Calculated properties

Task: estimate the DFT-HSE06 result for VO(PO4) (vanadium oxyphosphate) (space group P4/n).
Answer: optical permittivity ε_opt 3.78, index of refraction (n) 1.94, refractive index anisotropy (Δn) 0.345, sub-gap reflectivity R 0.103 and electronic polarisability 9.06 Å³ per formula unit

Task: estimate the DFT-r2SCAN result for Ca2H3Br (space group P-3m1).
Answer: optical permittivity ε_opt 4.38, ε_ionic 9.07, index of refraction (n) 2.09, refractive index anisotropy (Δn) 0.126, sub-gap reflectivity R 0.125 and electronic polarisability 11.4 Å³ per formula unit

Task: estimate the r2SCAN+U and PBEsol+U result for Ba4Co3NbO12 (space group P1).
Answer: optical permittivity ε_opt 7.21, ε_ionic 16.2, index of refraction (n) 2.68, refractive index anisotropy (Δn) 0.357, sub-gap reflectivity R 0.209 and electronic polarisability 41.5 Å³ per formula unit

Q: What does DFT-r2SCAN give for Na3NiH5 (sodium nickel hydride) (space group Cmcm)?
A: The optical permittivity ε_opt is 4.97, the ε_ionic is 6.52, the index of refraction (n) is 2.23, the refractive index anisotropy (Δn) is 0.323, the sub-gap reflectivity R is 0.145 and the electronic polarisability is 13.1 Å³ per formula unit.

Q: What does DFT-HSE06 give for CaCrF4 (space group I4/mcm)?
A: The optical permittivity ε_opt is 2.29, the index of refraction (n) is 1.51, the refractive index anisotropy (Δn) is 0.004, the sub-gap reflectivity R is 0.042 and the electronic polarisability is 5.57 Å³ per formula unit.

Task: estimate the DFT-HSE06 result for SrNb2V2O11 (space group Cm).
Answer: optical permittivity ε_opt 4.19, index of refraction (n) 2.05, refractive index anisotropy (Δn) 0.142, sub-gap reflectivity R 0.118 and electronic polarisability 29.2 Å³ per formula unit

Q: What does r2SCAN and HSE06 give for BaSrRu2O8 (space group R-3)?
A: The optical permittivity ε_opt is 3.44, the index of refraction (n) is 1.86, the refractive index anisotropy (Δn) is 0.081, the sub-gap reflectivity R is 0.090, the electronic polarisability is 20.9 Å³ per formula unit and the wavenumber of the highest-lying longitudinal polar phonon is 845 1/cm.

Task: estimate the r2SCAN+U and HSE06 result for NiTi2O2(PO4)2 (space group P21/c).
Answer: optical permittivity ε_opt 3.66, ε_ionic 7.47, index of refraction (n) 1.91, refractive index anisotropy (Δn) 0.158, sub-gap reflectivity R 0.098 and electronic polarisability 19.3 Å³ per formula unit

Task: estimate the r2SCAN+U and HSE06 result for SrFeBP2O8(OH)2 (space group C2/c).
Answer: optical permittivity ε_opt 2.92, ε_ionic 4.95, index of refraction (n) 1.71, refractive index anisotropy (Δn) 0.039, sub-gap reflectivity R 0.069 and electronic polarisability 16.8 Å³ per formula unit

Q: What does r2SCAN and r2SCAN+rVV10 give for AuScTe2 (gold scandium telluride) (space group P-42_1m)?
A: The optical permittivity ε_opt is 16.4, the ε_ionic is 7.98, the index of refraction (n) is 4.05, the refractive index anisotropy (Δn) is 0.459, the sub-gap reflectivity R is 0.365 and the electronic polarisability is 20.5 Å³ per formula unit.

Task: estimate the r2SCAN and r2SCAN+rVV10 result for Cu2HgI4 (cuprous mercuric iodide) (space group P-42m).
Answer: optical permittivity ε_opt 6.58, ε_ionic 3.01, index of refraction (n) 2.57, refractive index anisotropy (Δn) 0.086, sub-gap reflectivity R 0.193 and electronic polarisability 35.2 Å³ per formula unit
When Cu2HgI4 (I-42m) is measured, the refractive index is 2.168 (film, at 1064 nm).

Q: What does DFT-HSE06 give for intermetallic VFeRuAl (space group F-43m)?
A: The optical permittivity ε_opt is 25.2, the index of refraction (n) is 5.02, the refractive index anisotropy (Δn) is 0.000, the sub-gap reflectivity R is 0.446 and the electronic polarisability is 10.5 Å³ per formula unit.

Q: What does DFT-r2SCAN give for Cu2Ga2TeSe3 (space group C2)?
A: The optical permittivity ε_opt is 10.2, the ε_ionic is 2.35, the index of refraction (n) is 3.20, the refractive index anisotropy (Δn) is 0.050, the sub-gap reflectivity R is 0.274 and the electronic polarisability is 33.4 Å³ per formula unit.

Q: What does DFT-HSE06 give for La4O4SeS2 (space group Amm2)?
A: The optical permittivity ε_opt is 5.26, the index of refraction (n) is 2.29, the refractive index anisotropy (Δn) is 0.407, the sub-gap reflectivity R is 0.154 and the electronic polarisability is 31.7 Å³ per formula unit.

Task: estimate the r2SCANh result for Cu2InBSe4 (space group I-4).
Answer: optical permittivity ε_opt 8.14, frequency of the lowest Γ-point optical mode 60 1/cm and highest phonon frequency at Γ with the non-analytical term correction 551 1/cm

Q: What does DFT-r2SCAN give for La6Ge2RuS14 (space group P3)?
A: The optical permittivity ε_opt is 6.82, the ε_ionic is 9.50, the index of refraction (n) is 2.61, the refractive index anisotropy (Δn) is 0.041, the sub-gap reflectivity R is 0.199 and the electronic polarisability is 85.1 Å³ per formula unit.

Q: What does DFT-HSE06 give for Na2C3O2 (space group C2/c)?
A: The optical permittivity ε_opt is 2.51, the index of refraction (n) is 1.58, the refractive index anisotropy (Δn) is 0.268, the sub-gap reflectivity R is 0.051 and the electronic polarisability is 7.46 Å³ per formula unit.

Q: What does DFT-HSE06 give for MgNiP2O7 (space group C2)?
A: The optical permittivity ε_opt is 2.84, the index of refraction (n) is 1.69, the refractive index anisotropy (Δn) is 0.022, the sub-gap reflectivity R is 0.065 and the electronic polarisability is 10.6 Å³ per formula unit.

Q: What does r2SCAN and HSE06 give for CoCN2 (cobalt carbodiimide) (space group P6_3/mmc)?
A: The optical permittivity ε_opt is 5.03, the ε_ionic is 5.62, the index of refraction (n) is 2.24, the refractive index anisotropy (Δn) is 0.916, the sub-gap reflectivity R is 0.147 and the electronic polarisability is 5.57 Å³ per formula unit.

Q: What does DFT-HSE06 give for Ca(AsF6)F (space group P-1)?
A: The optical permittivity ε_opt is 2.05, the index of refraction (n) is 1.43, the refractive index anisotropy (Δn) is 0.015, the sub-gap reflectivity R is 0.032 and the electronic polarisability is 7.00 Å³ per formula unit.

Task: estimate the DFT-r2SCAN result for Mg2Al4Si5O18 (space group Cccm).
Answer: optical permittivity ε_opt 2.31, ε_ionic 2.38, index of refraction (n) 1.52, refractive index anisotropy (Δn) 0.003, sub-gap reflectivity R 0.043 and electronic polarisability 28.2 Å³ per formula unit
In the lab, it shows a refractive index of 1.54 (cordierite, approximate mean index) and a size of the birefringence of 0.01 (cordierite).

Q: What does DFT-HSE06 give for K3AlO3 (potassium aluminum oxide) (space group C2/m)?
A: The optical permittivity ε_opt is 2.51, the index of refraction (n) is 1.58, the refractive index anisotropy (Δn) is 0.019, the sub-gap reflectivity R is 0.051 and the electronic polarisability is 9.60 Å³ per formula unit.

Task: estimate the r2SCAN+U and HSE06 result for LaMoO4 (lanthanum molybdenum oxide) (space group I4_1/a).
Answer: optical permittivity ε_opt 4.44, ε_ionic 17.3, index of refraction (n) 2.11, refractive index anisotropy (Δn) 0.028, sub-gap reflectivity R 0.127 and electronic polarisability 10.9 Å³ per formula unit

Task: estimate the DFT-HSE06 result for BaCd2P2 (barium cadmium phosphide) (space group P-3m1).
Answer: optical permittivity ε_opt 9.52, index of refraction (n) 3.09, refractive index anisotropy (Δn) 0.104, sub-gap reflectivity R 0.261 and electronic polarisability 22.4 Å³ per formula unit